Mn2Rh2N [I4/mmm, #139] was studied in DFT (PBE), where its calculated energy band gap equals 0.00 eV.

In the lab, unstrained Al2O3 (alpha (corundum), R-3c) shows an optical gap of 8.7 eV (optical absorption). Within B3LYP, Al2O3 [R-3, #148] (sheared by +4.5% between the [1-100] and [0001] axes) is found to have a calculated energy band gap of 8.06 eV.

As measured, TlCl (Pm-3m) has a band gap of 3.22 eV (indirect). TlCl [Fm-3m] was studied in HSE06@PBE, where its calculated energy band gap equals 3.11 eV.

ScTlSe2 [R-3m, #166] was studied in HSE06 hybrid DFT, where its calculated energy band gap equals 1.10 eV.

Measurements on InP (F-43m) find a band gap of 1.34 eV (zincblende, 300 K). InP was studied in HSE06@PBE, where its calculated energy band gap equals 1.35 eV.

Experimentally, CsBr (Pm-3m) has a band gap of 7.3 eV. CsCl-type CsBr [Pm-3m, #221] was studied in HSE06 hybrid DFT, where its calculated energy band gap equals 5.78 eV.

When MgZnO2 (alloy, P63mc) is measured, the band gap is 4.5 eV (film). Within PBEsol+U, MgZnO2 [P-6m2, #187] ((0001) biaxial strain, ε∥ = -3%, ε⊥ = 0) is found to have a calculated energy band gap of 2.51 eV.

Within DD-r2SCANH with spin-orbit coupling, Tl2PdCl4 [P4/mmm, #123] is found to have a calculated energy band gap of 2.82 eV.

Within HSE06 hybrid DFT, Tl4SiO4 [I-4] is found to have a calculated energy band gap of 2.97 eV.

Within DFT (PBE), HfCO4 [I41/amd, #141] is found to have a calculated energy band gap of 4.76 eV.

Rb2ZrO3 [C2/m, #12] was studied in r2SCAN+rVV10, where its calculated energy band gap equals 4.20 eV.

Experiment gives Ni2Si (Pnma) a band gap of 0 eV (metallic, no gap). Ni2Si [I4/mmm, #139] was studied in DFT-LDA, where its calculated energy band gap equals 0.00 eV.

HgIn2SiTe4 [I-42m, #121] was studied in HSE06 hybrid DFT, where its calculated energy band gap equals 0.09 eV.

Sr4SnS5 [I4, #79] was studied in HSE06 hybrid DFT, where its calculated energy band gap equals 2.58 eV.

Within r2SCAN meta-GGA, TiC [Fm-3m] (on the lattice of TiN) is found to have a calculated energy band gap of 0.00 eV.

In experiments on SrPt2As2 (P4/nmm), the band gap is 0 eV (CaBe2Ge2 type, a metal, no gap). CaBe2Ge2-type SrPt2As2 was studied in r2SCAN meta-GGA, where its calculated energy band gap equals 0.00 eV.

BSeBr [P21/c, #14] was studied in r2SCAN+D4, where its calculated energy band gap equals 2.37 eV.

Measurements on unstrained BiMnO3 (monoclinic distorted perovskite, C2/c) find a band gap of 0.9 eV (powder, soft X-ray emission and absorption). Within vdW-DF-C09, BiMnO3 [R3c] (on the lattice of BiNiO3) is found to have a calculated energy band gap of 0.00 eV.

In experiments on BeS (F-43m), the band gap is 5.5 eV. zinc-blende BeS [F-43m] was studied in DFT (PBEsol), where its calculated energy band gap equals 2.92 eV.

CsSbO2 [C2/c] was studied in GW (G0W0 from r2SCAN), where its calculated energy band gap equals 4.37 eV.

Measurements on unstrained CdS (β, zincblende, F-43m) find a band gap of 2.5 eV. Within WC, hawleyite (CdS) (under biaxial strain of +1.2% in the (001) plane) is found to have a calculated energy band gap of 0.90 eV.

Cs2AgScF6 [Fm-3m] was studied in HSE06 hybrid DFT, where its calculated energy band gap equals 5.72 eV.

Within HSE06 hybrid DFT, Zn2P2Se6 [R-3, #148] is found to have a calculated energy band gap of 2.22 eV.

Measurements on unstrained Se (P3121) find a band gap of 1.86 eV. trigonal Se (under biaxial strain of +2.4% in the (0001) plane) was studied in PBE+D3(BJ), where its calculated energy band gap equals 0.65 eV.